Simulation summary

formula & space group & case & method & remark & result & experiment \\
\hline
BaO & P63/mmc & - & r²SCAN & - & wavenumber of the lowest-lying optical phonon at the Brillouin zone centre (negative if imaginary) 76.34 cm-1 & - \\
Mo$_3$SnS$_7$Te & P3m1 & -0.5% uniaxial strain parallel to [1-100] & r2SCAN+D3(BJ) & - & wavenumber of the lowest-lying optical phonon at the Brillouin zone centre (negative if imaginary) 16.22 cm-1 & - \\
Zr2TaNbO8F2 & P2 & +2.25% biaxial strain in the (001) plane, other dimensions held & r²SCAN & - & wavenumber of the lowest-lying optical phonon at the Brillouin zone centre (negative if imaginary) 100.8 cm-1 & - \\
InGa3AlN5 & R3m & +1.6% biaxial strain in the (0001) plane & PBEsol & - & wavenumber of the lowest-lying optical phonon at the Brillouin zone centre (negative if imaginary) 68.30 cm-1 & - \\
NiSn & Pmmn & - & PBEsol & - & wavenumber of the lowest-lying optical phonon at the Brillouin zone centre (negative if imaginary) 78.51 cm-1 & - \\
CsAg$_2$RhF$_6$ & R-3 & - & PET-MAD-S 1.6+D3(BJ) (machine-learned potential) & - & wavenumber of the lowest-lying optical phonon at the Brillouin zone centre (negative if imaginary) 33.02 cm-1 & - \\
KI$_2$ & C2/m & - & r²SCAN & - & wavenumber of the lowest-lying optical phonon at the Brillouin zone centre (negative if imaginary) 14.10 cm-1; mean electronic dielectric constant ε$_∞$ 3.841; zero-frequency electronic refractive index (directional average) 1.960 & - \\
rock-salt ZnO & Fm-3m & +0.75% uniaxial strain parallel to [001] & PBEsol & - & wavenumber of the lowest-lying optical phonon at the Brillouin zone centre (negative if imaginary) 208.2 cm-1; mean κ$_{lat}$ (T = 300 K) 9.065 W/(m K); lattice contribution to the thermal conductivity normal to the c axis at 300 K 9.170 W/(m K); κ$_L$ along the c axis at 300 K 8.855 W/(m K); isotopically pure lattice thermal conductivity κ$_{pure}$ at 300 K, averaged over x, y and z 9.181 W/(m K) & unstrained ZnO (P63mc): thermal conductivity = 54 W/(m K) (300 K, handbook value), thermal conductivity = 54 W/(m K) (single crystal, along c, 300 K); unstrained ZnO (wurtzite, P63mc): thermal conductivity = 60 W/(m K) (in the basal plane) \\
cubic double perovskite Sr$_2$AlNbO$_6$ & - & - & r²SCAN & doubtful: two programs disagree under PBEsol & wavenumber of the lowest-lying optical phonon at the Brillouin zone centre (negative if imaginary) 43.12 cm-1 & - \\
InLaAg$_2$ & Fm-3m & - & PBEsol & - & wavenumber of the lowest-lying optical phonon at the Brillouin zone centre (negative if imaginary) 80.03 cm-1 & - \\
zinc-blende CuO & - & -1.2% uniaxial strain parallel to [110] & PBEsol & - & wavenumber of the lowest-lying optical phonon at the Brillouin zone centre (negative if imaginary) 324.9 cm-1 & - \\
WCo$_2$Ni & P4/mmm & - & PBEsol & - & wavenumber of the lowest-lying optical phonon at the Brillouin zone centre (negative if imaginary) 137.4 cm-1 & - \\
ZnHgTeSe & Cm & - & PBEsol & - & wavenumber of the lowest-lying optical phonon at the Brillouin zone centre (negative if imaginary) 20.05 cm-1 & - \\
FeAuF6 & R-3 & -1.6% biaxial strain in the (10-10) plane & HSE06 & - & wavenumber of the lowest-lying optical phonon at the Brillouin zone centre (negative if imaginary) 93.75 cm-1 & - \\
ZnHgS2 & Pmn21 & -1.5% biaxial strain in the (001) plane & HSE06 & - & wavenumber of the lowest-lying optical phonon at the Brillouin zone centre (negative if imaginary) 20.19 cm-1 & - \\
HRhTe2 & Pmn21 & - & HSE06+D3(BJ) & - & wavenumber of the lowest-lying optical phonon at the Brillouin zone centre (negative if imaginary) 45.34 cm-1 & - \\
Li$_2$IrSb & F-43m & - & rev-vdW-DF2 & - & wavenumber of the lowest-lying optical phonon at the Brillouin zone centre (negative if imaginary) 135.4 cm-1 & - \\
HfFeCoGa & F-43m & - & r²SCAN & - & wavenumber of the lowest-lying optical phonon at the Brillouin zone centre (negative if imaginary) 196.3 cm-1 & - \\
Al$_3$P$_2$As & P-4m2 & - & GFN1-xTB (tight binding) & - & wavenumber of the lowest-lying optical phonon at the Brillouin zone centre (negative if imaginary) 54.74 cm-1 & - \\
A15 Ta3Au & Pm-3n & +0.5% uniaxial strain along [001] & r²SCAN & - & wavenumber of the lowest-lying optical phonon at the Brillouin zone centre (negative if imaginary) 74.13 cm-1 & - \\
Ba$_2$OsH$_6$ & Fm-3m & - & HSE06 & - & wavenumber of the lowest-lying optical phonon at the Brillouin zone centre (negative if imaginary) 100.3 cm-1 & - \\
RbSrCO$_3$F & P-6m2 & +2% equibiaxial strain in (10-10), other strain components zero & PBEsol & - & wavenumber of the lowest-lying optical phonon at the Brillouin zone centre (negative if imaginary) 72.90 cm-1; mean electronic dielectric constant ε$_∞$ 2.407; zero-frequency electronic refractive index (directional average) 1.552 & - \\
Ag$_2$TeI$_4$ & I4/m & biaxially strained by -1.6% in the (100) plane & HSE06 & - & wavenumber of the lowest-lying optical phonon at the Brillouin zone centre (negative if imaginary) 31.96 cm-1 & - \\
CaPbO3 & C2/m & - & MACE-MPA-0+D3(BJ) (machine-learned potential) & - & wavenumber of the lowest-lying optical phonon at the Brillouin zone centre (negative if imaginary) 82.99 cm-1 & - \\